Simulation summary

Compound, Symmetry, System, Method, Remark, Result, measured
Ba2MnCrO6, C2/m, -, DFT-HSE06, -, maximum absolute site-projected moment within Mn spheres 2.56 μ_B; maximum absolute site-projected moment within Cr spheres 1.58 μ_B, -
SrCrO4 (strontium chromate(VI)), I4_1/a, "(001) facet, slab thickness = 6.1 Å", MS1, -, surface ionization potential (IP) 7.17 eV, -
Ba2Pd5Au12, R-3m, -, DFT-r2SCAN, -, per-atom electron population of the occupied Ba(5p) states 6.0; occupied Ba 5p band center relative to the Fermi level -13.36 eV; per-atom electron population of the occupied Pd(4d) states 9.5; occupied Pd 4d band center relative to the Fermi level -2.17 eV; per-atom electron population of the occupied Au(5d) states 9.8; occupied Au 5d band center relative to the Fermi level -4.22 eV, -
Rb2AuH5, I4mm, +3.6% biaxial strain in the (001) plane, DFT-HSE06, -, calculated E_g^dir 2.628 eV; energy difference ΔE with respect to the unstrained lattice 3.417 meV/atom; ⟨σ_∥⟩ (tension positive) 0.732 GPa, -
K3Al2Bi3, Cmcm, -, r2SCAN+rVV10, -, average Bader volume of K 24.7 Å³; average Bader volume of Al 14.0 Å³; average Bader volume of Bi 61.3 Å³, -
Y2N, R-3m, -, DFT-r2SCAN, -, lowest principal value of ρ_e-ph at 300 K from r2SCAN with any correction for spin-orbit interaction 34.97 μΩ cm, -
KLu5Se8, C2/m, -, r2SCAN+rVV10 shifted to the HSE06 gap, -, refractive index at 589 nm at 11° to the c axis 2.55; principal refractive index at 589 nm (25° from a) 2.63; refractive index at 589 nm for light polarized along b 2.69, -
paralstonite Ba0.5Ca0.5CO3, -, "O-site F, Wyckoff site 6g, x = 0.18, y = 0.65, z = 0.18", r2SCAN with HSE06 band edges, -, (+1/−1) thermodynamic transition level above the valence band edge 3.07 eV; (+1/−1) thermodynamic transition level below the conduction band edge 3.03 eV, -
TlAg6Sc5(SeO4)12, C2/m, -, DFT-r2SCAN, -, formation energy from the elements -1.20 eV per atom, -
Rb2KUBr6, C2/m, -, r2SCAN+U, -, average electron effective mass 0.67 m_e, -
half-Heusler VRuSb, F-43m, -, DFT-r2SCAN, -, rms vibrational amplitude of vanadium along a single axis at T = 0 K 0.041 Å; rms vibrational amplitude of ruthenium along a single axis at T = 0 K 0.033 Å; rms vibrational amplitude of antimony along a single axis at T = 0 K 0.033 Å, -
MnRhPtCu, F-43m, -, DFT-r2SCAN, -, formation energy from the elements -0.31 eV per atom, -
VCoNiPt, Pmmm, -, DFT-r2SCAN, -, magnetic moment 0.02 μ_B/atom, -
cubic yttrium(III) oxide, Ia-3, complex of O-site F and Y-site Ge, DFT-r2SCAN, some electrons of F_O–Ge_Y(-4) may be the host's own; the host may rearrange around F_O–Ge_Y(-4), (−2/−4) thermodynamic transition level above the valence band edge 4.74 eV, -
K2Se (110)/InS (100) heterostructure, -, -, r2SCAN+rVV10 with HSE06 band edges, -, valence band lineup (film measured from the substrate) 0.36 eV; conduction band lineup (film measured from the substrate) 1.43 eV, -
ordered AgGa0.5Al0.5S2, I-4, "Ag antisite on the Ga site, optimal growth conditions for forming the defect", r2SCAN with HSE06 band edges, -, energy of formation for net charge -2 with the electron chemical potential at the VBM 3.91 eV, -
(013)-oriented CdGeAsP surface, I2_12_12_1, -, DFT-r2SCAN, -, surface energy σ 0.65 J m-2, -
SrPdTeO6, P312, -, DFT-r2SCAN, -, G-modulus 48.3 GPa; Young's modulus E 126 GPa; Poisson ratio (ν) 0.30; crystallographic density D_x 5.47 g cm⁻³; K 97.4 GPa; universal elastic anisotropy index 0.73, -
(111)-oriented Tl2BiSbTe4 surface, P2/m, -, r2SCAN+rVV10, -, surface ionization potential (IP) 4.60 eV, -
LaPd2Al8, C2/m, -, DFT-r2SCAN, -, shortest Pd–Al distance 2.51 Å; shortest La–Al distance 3.21 Å, -
Ca2FeMoO6, I4/m, at the lattice parameters of Sr2FeMoO6, DFT-r2SCAN, -, "near-Fermi-level density of states (DOS, window half-width ≈ 0.2 eV) 0.202 states/eV per atom; DOS spin polarization near E_F -100 %; max. atomic spin moment m_s 3.924 μ_B", "unstrained Ca2FeMoO6 (P21/c): ordered moment 4 μB (for Fe, neutron diffraction)"
Ag2CuAl9, P-3m1, -, r2SCAN+SOC, doubtful, "near-Fermi-level density of states (DOS, window half-width ≈ 0.4 eV) 0.304 states/eV per atom", -
CCl4 (tetrachloromethane), P2_1/c, -, r2SCAN+rVV10, -, C44 6.3 GPa; C55 4.5 GPa; C66 6.1 GPa; C15 2.6 GPa; C25 -1.5 GPa; C35 -0.2 GPa, -
WRuIr2, P4/mmm, -, DFT-PBEsol, -, elastic stiffness c13 250.5 GPa; elastic stiffness c33 616.2 GPa; elastic stiffness c44 288.2 GPa; direction-averaged ω_p 5.763 eV; Drude ħω_p (ab-plane component) 5.571 eV; unscreened plasma frequency along c 6.131 eV, -